{"formula": "thallium tungsten oxide Tl2WO6", "sg": "P2/c, #13", "xc": "DFT-r2SCAN", "calculated direct gap Eg^dir [eV]": 1.76}
{"formula": "La2CF", "sg": "R-3m, #166", "xc": "DFT-r2SCAN", "volume [Å³ per atom]": 19.6}
{"formula": "barium strontium titanium oxide BaSr3Ti4O12", "sg": "P4/mmm, #123", "xc": "DFT-HSE06", "calculated fundamental gap including spin–orbit effects [eV]": 3.28, "experiment": "Ba0.25Sr0.75TiO3 (alloy, Pm-3m): band gap = 3.4 eV (film, UV-vis spectrophotometry)"}
{"formula": "SnSiO3", "sg": "P2/c, #13", "xc": "DFT-r2SCAN", "root-mean-square displacement of Sn along one axis at 298 K [Å]": 0.105, "root-mean-square displacement of Si along one axis at 298 K [Å]": 0.079, "root-mean-square displacement of O along one axis at 298 K [Å]": 0.106}
{"formula": "SrMgZnF6", "sg": "P-31c", "xc": "DFT-r2SCAN", "average self-force constant of Sr [N/m]": 122, "average self-force constant of Mg [N/m]": 206, "average self-force constant of Zn [N/m]": 191, "average self-force constant of F [N/m]": 103}
{"formula": "BaAg2GeF8", "sg": "P2/m", "xc": "DFT-HSE06", "calculated direct gap Eg^dir [eV]": 3.83, "calculated fundamental gap including spin–orbit effects [eV]": 3.79}
{"formula": "PdSb2S4", "sg": "P21/c", "case": "electrons", "xc": "HSE06 + spin-orbit coupling", "Seebeck coefficient α for a doping density of 1e+18/cm³ at 900 K [μV K⁻¹]": -753, "Seebeck coefficient α for a doping density of 1e+19/cm³ at 900 K [μV K⁻¹]": -557, "Seebeck coefficient α for a doping density of 1e+20/cm³ at 900 K [μV K⁻¹]": -359, "Seebeck coefficient α for a doping density of 1e+21/cm³ at 900 K [μV K⁻¹]": -165}
{"formula": "Nb-W-Cr compound NbW2Cr", "sg": "F-43m, #216", "xc": "DFT-r2SCAN", "NN Nb–W separation [Å]": 2.71, "NN W–Cr separation [Å]": 2.71, "dNN(W–W) [Å]": 2.71}
{"formula": "YAlCO", "sg": "P6_3mc, #186", "case": "(10-10)-oriented surface, top layer half a plane of Al2O2, then YC, from the bulk band edges", "xc": "DFT-r2SCAN", "surface IP [eV]": 3.74}
{"formula": "Hf-In compound Hf2In3", "sg": "Fdd2, #43", "xc": "DFT-r2SCAN", "average Bader volume of Hf [Å^3]": 18.1, "average Bader volume of In [Å^3]": 24.2}
{"formula": "P2Se", "sg": "C2/m", "xc": "DFT-HSE06", "calculated direct gap Eg^dir [eV]": 1.22, "calculated fundamental gap including spin–orbit effects [eV]": 1.08}
{"formula": "yttrium lutetium tantalum oxide YLu2TaO7", "sg": "Cmcm, #63", "case": "constrained to the LaLu2TaO7 lattice", "xc": "DFT-PBEsol", "remark": "doubtful", "me* [m₀]": 1.12}
{"formula": "double perovskite La2MgSnO6", "xc": "DFT-r2SCAN", "Pugh's ductility index (B/G)": 1.90, "longitudinal sound velocity [km/s]": 6.17, "transverse speed of sound [km/s]": 3.43, "average elastic wave velocity vm [km/s]": 3.82, "Debye temperature (ΘD) [K]": 484, "minimum lattice thermal conductivity [W/(m K)]": 1.3}
{"formula": "Cu2CdSiTeSe3", "sg": "Cm", "case": "F on Te's site, in the growth that favours it most", "xc": "r2SCAN with HSE06 band edges", "formation energy for EF in the middle of the band gap [eV]": 1.39}
{"formula": "strontium cobalt iridium oxide Sr4CoIr3O12", "sg": "P-1, #2", "xc": "r2SCAN+U", "logarithmic volume derivative of the magnetic moment": 0.04, "modulus of hydrostatic compression [GPa]": 166}
{"formula": "gold oxide AuO", "sg": "C2/c, #15", "xc": "HSE06 + spin-orbit coupling", "undoped thermopower S at room temperature with relaxation time inversely proportional to the DOS [μV K⁻¹]": 104, "undoped thermopower S at 600 K with relaxation time inversely proportional to the DOS [μV K⁻¹]": 45, "undoped thermopower S at 900 K with relaxation time inversely proportional to the DOS [μV K⁻¹]": 29}